First-principles data

| formula | space group | case | functional | volume per atom [Å^3/atom] | expt. |
|---|---|---|---|---|---|
| zinc-blende CdTe | F-43m | at 1.5 GPa | PET-OMat-S (machine-learned potential) | 35.0 | CdTe (F-43m) at ambient pressure: volume = 34.01 Å³/atom (diffraction) |